Simulation summary

r²SCAN+rVV10 run on Y6BiSb2Te3 in No. 12 finished: shear modulus of elasticity = 37.8 GPa, Young's modulus = 95.0 GPa, Poisson's ratio (μ) = 0.26, crystal density = 6.41 g/cm^3, bulk modulus = 64.9 GPa, universal elastic anisotropy (AU) = 1.6
r²SCAN+rVV10 run on C12H9ClFNO3 in No. 2 finished: elastic modulus c44 = 5.0 GPa, elastic modulus c55 = 3.4 GPa, elastic modulus c66 = 9.4 GPa, elastic modulus c14 = -0.8 GPa, elastic modulus c15 = 1.0 GPa, elastic modulus c16 = -1.3 GPa
r2SCAN run on MgTi2ON2 in I4/mmm finished: cell volume per atom = 9.5 A^3/atom
r²SCAN, intrinsic part, bands filled at 300 K run on Ta5Nb2 in No. 191 finished: intrinsic spin Hall conductivity calculated with r²SCAN = 75 ħ/e S/cm, SHC for spin along the spin-current direction (r2SCAN) = 92 ħ/e S/cm
r2SCAN run on CsPuO4 in No. 14 finished: net magnetization = 0.00 Bohr magnetons per atom
r²SCAN+U run on MnGeO4 in No. 65 finished: E(VB) − E(VB−1) in the spin channel of the valence-band maximum = 0.44 eV
r2SCAN run on sodium carbodiimide (Na2CN2) in No. 12 finished: mean phonon frequency ⟨ω⟩ for Na atoms = 189 cm⁻¹, mean phonon frequency ⟨ω⟩ for C atoms = 853 cm⁻¹, mean phonon frequency ⟨ω⟩ for N atoms = 533 cm⁻¹
r2SCAN run on Ca3Ir2Si4 in C2/m finished: DOS at the Fermi level = 0.44 per eV per atom
r²SCAN+rVV10 run on Fm-3m Co(110) on F-43m CdSe(110) (remark: this method failed a lab check: work of separation) finished: ideal work of separation (W_sep) = 1.75 J/m2
PBEsol run on Zr2GaS4 in No. 10 finished: density of states N(E) averaged over approximately EF ± 0.2 eV = 0.319 states/eV per atom, polycrystalline shear modulus in the Voigt-Reuss-Hill approximation = 24.16 GPa, Young's modulus (Voigt–Reuss–Hill average) = 59.95 GPa, polycrystalline Poisson's ratio ν (Hill average) = 0.241, longitudinal acoustic velocity (polycrystalline average) = 4.224 km/s, transverse sound velocity vt of the polycrystalline aggregate = 2.468 km/s
r2SCAN run on NbO2 in C2, at 300 K (remark: metallic, and in good metals electrons carry most of the heat; the lattice part leaves out scattering by electrons, so may be too high) finished: lattice contribution to the thermal conductivity parallel to a = 6.1 W/m·K, κL along b = 6.6 W/m·K, κ_lat (c axis) = 5.2 W/m·K; vs lab value: NbO2 (I41/a): thermal conductivity 3 W/(m K) (film, 68 nm, in the basal plane, 295 K, time-domain thermoreflectance), thermal conductivity 2.9 W/(m K) (film, 52 nm, along c, 295 K, time-domain thermoreflectance)
r2SCAN run on Bi2W2O9 in Pbcn, self-trapped electron finished: self-trapping energy = 0.19 eV, depth of the level below the bottom of the conduction band = 0.92 eV, structural distortion energy ΔE_dist = 0.73 eV
r2SCAN run on CuAlTeS in No. 9, (20-1)-oriented surface finished: γ_surf = 0.46 J/m2
PBEsol run on PtAg3 in No. 221, +3.6% [001]/[110] shear strain finished: density of states N(E) averaged over approximately EF ± 0.2 eV = 0.284 states/eV per atom, average band velocity magnitude at EF = 8.550 10⁵ m/s, strain energy = 3.991 meV atom⁻¹, shear stress = 2.344 GPa
r²SCAN+rVV10 run on Pnnm RuAs2(001) grown on I-42d CuGaSe2(101) finished: ideal work of separation (W_sep) = 1.23 J/m2, shortest interatomic distance across the interface = 2.36 angstrom, interface dipole barrier = 0.0111 eV
r2SCAN run on WMo2Cr in No. 123 finished: average volume of tungsten atoms by Bader partitioning = 16.3 Å3, average volume of molybdenum atoms by Bader partitioning = 15.6 Å3, average volume of chromium atoms by Bader partitioning = 11.7 Å3
r²SCAN+rVV10 run on ZnAu2SiS4 in P-42c finished: crystal density = 4.81 g/cm^3, energy above the convex hull of competing phases = 132 meV atom⁻¹, atomization energy per atom = 3.72 eV/atom
PBEsol run on RbMnSb in No. 129 (remark: doubtful) finished: hole effective mass mh* harmonically averaged over directions = 0.729 m0
r2SCAN run on Ca2La3Rh2 in C2/m finished: unscreened plasma frequency = 2.34 eV, vF,rms = 3.23 ×10⁵ m/s, ρλ = 30.9 ×10⁻¹⁶ Ω m², smallest intraband plasma frequency = 1.68 eV, maximum plasma energy ħω_p = 2.97 eV, product of bulk resistivity and mean free path (ρ0λ) along the optimal axis = 20.5 ×10⁻¹⁶ Ω m²
r2SCAN run on CaNiCuAs2 in No. 119 finished: CIELAB lightness L* = 73, color coordinate a* = 1, CIELAB yellow-blue coordinate b* = 9, CIELAB chroma C* = 9
r²SCAN+rVV10 run on MnSbSe4 in No. 10, T/K = 600 (remark: metallic, and in good metals electrons carry most of the heat; the lattice part leaves out scattering by electrons, so may be too high) finished: lattice thermal conductivity κL of an individual 100 nm crystallite along the a axis = 0.39 W/m·K, b-axis κph within one 100 nm crystallite = 3.7 W/m·K, c-axis lattice thermal conductivity of a single 100 nm grain = 3.1 W/m·K
HSE06 + spin-orbit coupling run on AgB3O5 in Pna21, holes (remark: The holes are so heavy that they may hop rather than move in bands, which the calculation assumes) finished: Seebeck coefficient (1e+18 cm⁻³ doping, 900 K) = 854 μV/K, Seebeck coefficient (1e+19 cm⁻³ doping, 900 K) = 655 μV/K, Seebeck coefficient (1e+20 cm⁻³ doping, 900 K) = 457 μV/K, Seebeck coefficient (1e+21 cm⁻³ doping, 900 K) = 258 μV/K
r²SCAN+rVV10 run on Rb2LaPaS4 in No. 10 finished: Pa spin moment magnitude (with SOC) = 1.14 μB
r²SCAN with HSE06 band edges run on indium antimonate (InSbO4) in No. 14, silicon substituting for antimony finished: ZPL (e⁻ capture at q = 0) = 1.41 eV, reorganisation energy λ for electron capture by a centre of charge 0 = 1.01 eV, mean energy of the phonons coupled to electron capture by a center of charge 0 = 61 meV, Huang–Rhys factor S (lower bound, electron capture, q = 0) = 16.7, classical NMP barrier (e⁻ capture, initial charge state 0) = 0.04 eV